First-principles data

KNaMoS4 [P21/m] was studied in r2SCAN+rVV10, where its field gradient Vzz (K) equals -0.70 ×10²¹ V/m², its field gradient's asymmetry (K) equals 0.10, its quadrupole coupling size (K) equals 1.02 MHz, its highest NQR line (K) equals 0.513 MHz, its field gradient Vzz (Na) equals 0.48 ×10²¹ V/m² and its field gradient's asymmetry (Na) equals 0.42.

MgZnGeSe4 [I-4] (on the lattice of ZnCdGeSe4) was studied in PBEsol, where its lowest optical phonon at the zone centre (negative if imaginary) equals 65.67 cm⁻¹, its mean electronic relative permittivity equals 6.671, its long-wavelength refractive index (mean over directions) equals 2.583 and its birefringence (extraordinary less ordinary index) equals 0.078.

Within PBEsol, the Zr3Se (100) surface [#82] (thickness t = 11.0 Å) is found to have a calculated band gap of 0.00 eV.

RbCr2RhO8 [C2/m] was studied in r2SCAN shifted to the HSE06 gap, where its refractive index at long wavelengths equals 2.33, its electronic permittivity equals 5.41, its refractive index at 589 nm equals 2.67, its birefringence at long wavelengths equals 0.217, its birefringence at 589 nm equals 0.580 and its onset of direct absorption at 1 per μm equals 2.35 eV.

VSe [P63/mmc] (-0.8% biaxial strain in the (0001) plane) was studied in PBEsol (remark: not the ground state), where its lowest optical phonon at the zone centre (negative if imaginary) equals 151.6 cm⁻¹.

CuPd4Mn3 [#69] was studied in r2SCAN, where its mean Bader charge (Mn) equals 0.83 e, its mean Bader charge (Pd) equals -0.65 e and its mean Bader charge (Cu) equals 0.09 e.

Within r2SCAN, AgAu2Ni3Sb2 [#38] is found to have a density of 11.29 g/cm³, a mean distance to the nearest neighbour of 2.614 Å, a lattice constant a of 4.038 Å, a lattice constant b of 6.620 Å, a lattice constant c of 10.14 Å and a mean distance from the Sb site to its 12 nearest neighbours of 2.912 Å.

RhPdAgO4 [#74] was studied in r2SCAN+SOC, where its valence spin splitting equals 0.00 meV, its valence spin splitting coefficient α equals 0.00 eV Å, its conduction spin splitting equals 0.00 meV and its conduction spin splitting coefficient α equals 0.00 eV Å.

A H interstitial defect in HfSiO4 [#141] was studied in DD-RSH-CAM, where its transition level above valence band (+1/-1) equals 5.89 eV and its transition level below conduction band (+1/-1) equals 3.03 eV.

Within r2SCAN, MoHf3N6 [#146] is found to have a net magnetic moment of 0.00 μB/atom.

Within r2SCAN, CsK2YbP2O8 [#164] (remark: without LO-TO splitting) is found to have a highest zone-center phonon frequency of 1150 cm-1.

Within r2SCAN, In15Mg4Ca [#123] is found to have an absorption of a small sphere in water (400 to 700 nm) of 4.9 μm²/μm³ and an absorption of a small sphere in water (700 to 1350 nm) of 0.99 μm²/μm³.

Within r2SCAN, the 193Ir Mössbauer spectrum of Rh2IrAl8 [Cm] is found to have an isomer shift against Ir metal (Ir) of 0.37 mm/s.

Al6RuCu5 [#65] was studied in PBEsol, where its density of states within about 0.4 eV of the Fermi level equals 0.253 states/eV per atom, its shear modulus (Hill average) equals 58.95 GPa, its Young's modulus (Hill average) equals 155.9 GPa, its Poisson's ratio (Hill average) equals 0.323, its longitudinal speed of sound in a polycrystal equals 6.015 km/s and its transverse speed of sound in a polycrystal equals 3.077 km/s.

SnZn2Ag5 [#139] was studied in r2SCAN, where its reflectance (450 nm) equals 66 %, its reflectance (550 nm) equals 71 %, its reflectance (633 nm) equals 81 % and its reflectance (650 nm) equals 82 %.

Within r2SCAN, Li3CaMnN3 [R-3] is found to have an elastic constant (C15) of -6.8 GPa.

Al4N3P [P3m1] (at 3 GPa) was studied in PBEsol (remark: without LO-TO splitting), where its highest zone-center phonon frequency equals 759 cm-1.

Within r2SCAN+rVV10, C20H16Cu2N4O21V8 [#2] is found to have a net magnetic moment of 0.00 μB/atom.

CeCsTeCl2 [#63] was studied in r2SCAN+rVV10 shifted to the HSE06 gap, where its refractive index at long wavelengths equals 1.96, its electronic permittivity equals 3.84, its refractive index at 589 nm equals 2.05, its birefringence at long wavelengths equals 0.209, its birefringence at 589 nm equals 0.282 and its onset of direct absorption at 1 per μm equals 3.05 eV.

GeH3Cl [#36] was studied in PET-OMat-S+D3(BJ) (machine-learned potential) (remark: without LO-TO splitting), where its highest zone-center phonon frequency equals 2145 cm-1.

FeZrSc [#12] was studied in r2SCAN+SOC, where its magnetic anisotropy constant equals 0.25 MJ/m³ and its magnetic anisotropy energy equals 0.094 meV per magnetic atom.

Within r2SCAN+U, V5WP6O24 [#1] is found to have an energy above hull of 33 meV/atom and a density of 3.78 g/cm³.

CuIrNbMg [#216] was studied in r2SCAN, where its states at the Fermi level per eV per atom of its element (Nb 4d) equals 2.62, its states at the Fermi level per eV per atom of its element (Ir 5d) equals 0.93 and its states at the Fermi level per eV per atom of its element (Cu 3d) equals 0.52.

Within HSE06, a W substitutional on Ti in TiZrPb2O6 [#160] is found to have a zero phonon line (hole capture at charge +1) of 2.84 eV, a relaxation energy (hole capture at charge +1) of 0.94 eV, a mean phonon energy (hole capture at charge +1) of 83 meV, a classical barrier to nonradiative capture (hole capture at charge +1) of 0.96 eV, an emission peak if radiative (hole capture at charge +1) of 1.90 eV and an emission width at 300 K (hole capture at charge +1) of 0.68 eV.

SnLa3O3 [#12] was studied in r2SCAN, where its net spin moment (with spin-orbit coupling) equals 0.33 μB per formula unit.

Within r2SCAN, TlCuZrS3 [Cmcm] is found to have an electron Frohlich coupling of 1.81, an electron polaron binding of 50 meV, an electron polaron mass of 1.1 m_e, a hole Frohlich coupling of 1.90, a hole polaron binding of 51 meV and a hole polaron mass of 1.2 m_e.

Within HSE06, Ca3MoO6 [P21/c] is found to have a calculated band gap of 3.81 eV.

GaCoDy3S7 [#173] was studied in r2SCAN, where its electron mass (in the ab plane) equals 23 m_e and its electron mass (along c) equals 3.0 m_e.

Within r2SCAN+rVV10, BiSeI [Pnma] is found to have an energy above hull of 0.0 meV/atom, a cohesive energy of 2.73 eV/atom, a density of 6.95 g/cm³ and a formation energy with spin-orbit coupling of -0.404 eV/atom. Experimentally, BiSeI (Pnma) has a density of 7.16 g/cm³ (298 K, X-ray) and a formation enthalpy of -102.7 kJ/mol, or -0.3548 eV/atom (powder, 298 K, EMF of concentration cells).

Within r2SCAN, α-Zn2BaAs2 [#62] is found to have a mean electron effective mass of 0.34 m_e.

Within PBEsol, NbTi2C2 [#15] is found to have a formation energy of -0.74 eV/atom.

Al3Zn6Ag [#164] was studied in r2SCAN, where its elastic constant (C11) equals 122 GPa, its elastic constant (C12) equals 64.1 GPa, its elastic constant (C13) equals 82.7 GPa, its elastic constant (C33) equals 128 GPa, its elastic constant (C44) equals 50.2 GPa and its elastic constant (C14) equals -19.2 GPa.